DFT results

hexagonal CaCN₂ [#194] by DFT (r2SCAN) → volume 14.5 Å³/atom [experiment: CaCN2 (R-3m): volume 14.54 Å³/atom (diffraction)]
tetragonal ordered Al₀.₅Sc₀.₂₅In₀.₂₅N [#99] by GW (G0W0 from PBE) → calculated Eg 1.91 eV
monoclinic ordered TiSi₀.₅Ge₀.₅ [#10], neutral germanium on the titanium site (Ge_Ti), (001) biaxial strain ε = +1.5% (indexed on the ordered crystal's axes), 24 atoms per cell by DFT (r2SCAN) → electronic DOS in a window of about ±0.4 eV centered on the Fermi energy 0.542 states/eV per atom
Ca2Ni2GaSi3 [Amm2] by DFT (r2SCAN) → density 4.23 g cm⁻³, decomposition energy ΔEd (compound minus competing phases) 33 meV/atom, crystal binding energy relative to isolated atoms 4.38 eV atom⁻¹, DOS at the Fermi level 0.44 per eV per atom
Al4Sb3As [P-43m] by MS2 (remark: doubtful: it includes the strain energy of another functional's geometry) → formation energy per atom -0.30 eV atom⁻¹
β-Zn₂BaAs₂ by r2SCAN+rVV10 → density 6.13 g cm⁻³, decomposition energy ΔEd (compound minus competing phases) 27 meV/atom, crystal binding energy relative to isolated atoms 3.16 eV atom⁻¹
monoclinic barium iridium hydride Ba₂IrH₅ [#9] by hybrid DFT (HSE06) → calculated Eg 1.01 eV
hcp Li [#194] by DFT (PBEsol) → unit-cell parameter a 3.059 Å, c lattice constant 4.986 Å, density 0.570 g cm⁻³, nearest-neighbor distance averaged over all atoms 3.055 Å, average distance between Li and its 12 nearest neighbours 3.057 Å [experiment: a = 3.111 Å (β (A3, hcp), below 78 K), density 0.544 g/cm³ (hcp, 78 K, X-ray diffraction)]